- Co5Ir (space group P-3m1, No. 164): r²SCAN enthalpy of formation 0.06 eV atom⁻¹
- YNi2B2C (space group I4/mmm, No. 139): revPBE+D3 rigidity modulus μ of the isotropic aggregate 80.0 GPa, Young's modulus of a randomly oriented polycrystal 211 GPa, ν_iso 0.320, elastic tensor component C11 296 GPa, elastic tensor component C12 151 GPa, elastic tensor component C13 146 GPa; vs observed: C11 294 GPa (300 K, ultrasound), C12 145 GPa (single crystal, 300 K, ultrasonic time of flight), C13 125 GPa (single crystal, 300 K, resonant ultrasound spectroscopy)
- Ni3Pt2 (space group P21/m, No. 11): r²SCAN mean Bader charge on nickel atoms 0.20 e, mean Bader charge on platinum atoms -0.30 e
- Rb2NaLiS2 (space group Ibam, No. 72): r²SCAN+rVV10 first-neighbor distance r(Li–S) 2.59 angstrom, first-neighbor distance r(Na–S) 2.75 angstrom, first-neighbor distance r(Rb–S) 3.30 angstrom
- NaTlFeBr5 (space group C2/c, No. 15): r²SCAN+U+rVV10 principal component of the electric field gradient at the sodium site -1.92 ×10²¹ V/m², asymmetry parameter of the electric field gradient at Na 0.06, absolute value of eQV_zz/h at the sodium nucleus 4.83 MHz, Na NQR frequency ν_NQR (highest line) 2.42 MHz, principal component of the electric field gradient at the thallium site -21.2 ×10²¹ V/m², asymmetry parameter of the electric field gradient at Tl 0.50
- Ra2ScWO6 (space group R-3m, No. 166): r²SCAN+U hole eff. mass (ab plane) 3.4 mₑ, c-axis hole mass m_h,c 2.3 mₑ
- Ca3MgO4 (space group Pmmm), Mg 2p core level, reference: magnesium, in space group 194: r²SCAN binding energy with respect to the top of the valence band 48.82 eV, BE shift -0.68 eV, initial-state contribution to the core-level shift -2.88 eV, screening contribution to the core-level shift 2.20 eV
- LaAuSe2 (space group C2/m), -3% biaxial strain in the (001) plane: r²SCAN static relative permittivity 13.9
- SrIrSn (space group C2/m, No. 12): r²SCAN unscreened plasma energy of the conduction electrons 2.89 eV, lowest bare plasma energy over all polarisations 1.20 eV, lowest plasmon frequency 12.25 eV, solar energy absorption of an opaque layer 50 %, visible light transmittance of a 10 nm film 32 %, hyperbolic bandwidth 0.09 eV
- M-type LuTaO4, tantalum antisite on the lutetium site, at the defect's most favorable μ limit: r²SCAN with HSE06 band edges formation energy at the VBM for charge state +2 -6.94 eV, formation energy at the VBM for charge state +1 -2.96 eV, formation energy at the VBM for charge state 0 2.02 eV, formation energy at the VBM for charge state -1 7.12 eV, formation energy at the VBM for charge state -3 18.22 eV, formation energy at the VBM for charge state -4 23.72 eV
- K4(H6TeO6)(P4O12)·2H2O (space group C2/c, No. 15), (001) surface, outermost layer 2 H, subsurface HO2 (out of KH2O3), O and Te, from the bulk band edges: HSE conduction band minimum below the vacuum level 1.80 eV
- Sr2Ca3Zn4 (space group P21/c, No. 14): r²SCAN plasma frequency ω_p 2.52 eV, √⟨v_F²⟩ 2.79 ×10⁵ m/s, ρ_0λ product 23.7 ×10⁻¹⁶ Ω m², min. plasma freq. 2.30 eV, max. plasma freq. 2.70 eV, ρλ product along the best axis 20.0 ×10⁻¹⁶ Ω m²
- MgOs2O6 (space group P42/mnm), couplings: orders-hse06, transition: Néel, kelvin: 300: UppASD on a fit to orders in HSE06 frequency of the highest-energy spin-wave excitations at 300 K 51.3 THz, Néel temperature used in the spin-dynamics simulation 1403 K
- TaBO4 (space group I41/a, No. 88): HSE calculated direct band gap 4.92 eV, calculated band gap in the presence of spin-orbit coupling 4.73 eV, mass density 8.78 g/cm3, energy relative to the most stable decomposition products 223 meV/atom; vs observed: TaBO4 (behierite, I41/amd): density 7.86 g/cm³
- Ag3Mn(PO4)2 (space group P-1, No. 2): HSE high-frequency dielectric constant 3.86, n 1.97, linear birefringence 0.113, normal-incidence reflectivity from ε_∞ 0.106, electronic polarisability 19.9 Å³ per formula unit
- ZrNiSn (space group Pnma, No. 62): r²SCAN G 56 GPa, modulus of elasticity in tension 148 GPa; vs observed: ZrNiSn (half-Heusler, F-43m): shear modulus 85 GPa (isotropic polycrystal, printed as c44, RUS), Young's modulus 241.1 GPa (polycrystal, hot-pressed, nanoindentation)
- FrLi(NH2)2 (space group P6222, No. 180): r²SCAN shifted to the HSE06 gap direct-transition absorption onset at α = 1 × 10⁴ cm⁻¹ 3.27 eV, calculated absorption onset energy minus bandgap 0.07 eV, direct-transition absorption onset at α = 10 × 10⁴ cm⁻¹ 5.34 eV, direct optical absorption coefficient α at λ = 589 nm 0.00 per μm, theoretical maximum power conversion efficiency of a 0.5 μm thick solar cell from direct absorption 2.2 %
- Li2CuBr2Cl (space group Cmc21): r²SCAN m*_DOS (electrons) 0.40 mₑ, conduction band effective density of states N_c at 300 K 6.3e+18 cm^-3, energy of the next conduction band above the lowest one 1.86 eV, hole effective mass 8.7 mₑ, density-of-states mass m_d* for holes 13 mₑ, effective density of states in the valence band at 300 K 1.2e+21 cm^-3
- Zr2MoAl (space group P4/mmm, No. 123): r²SCAN Zr 4d projected DOS at the Fermi level (states/eV per Zr atom) 0.45, Mo 4d projected DOS at the Fermi level (states/eV per Mo atom) 0.85, Al 3p projected DOS at the Fermi level (states/eV per Al atom) 0.35
- NiRhPt (space group Cm, No. 8): r²SCAN (remark: metallic, and in good metals electrons carry most of the heat) Pugh's ductility index (B/G) 2.19, longitudinal wave speed c_L 5.09 km s⁻¹, S-wave velocity V_S 2.71 km s⁻¹, average sound velocity 3.03 km s⁻¹, Θ_D 379 K, κ_min 1.0 W m⁻¹ K⁻¹
- CsLi2TeBr (space group I4mm, No. 107): DFT-LDA enthalpy of formation -1.41 eV atom⁻¹
- Sc3RuAl3Sn2 (space group P-62m, No. 189): r²SCAN principal component of the electric field gradient at the tin site -7.98 ×10²¹ V/m², asymmetry parameter of the electric field gradient at Sn 0.00
- Na3Y2ScSe6 (space group C2/m, No. 12): r²SCAN+rVV10 first-neighbor distance r(Sc–Se) 2.74 angstrom, first-neighbor distance r(Y–Se) 2.85 angstrom, first-neighbor distance r(Na–Se) 2.95 angstrom
- MgRuSbO6 (space group P42nm, No. 102): r²SCAN largest magnetic moment from the spin density integrated over an atomic sphere 1.56 μ_B, energy of the lowest competing magnetic order relative to the lowest altermagnetic order -13 meV per magnetic atom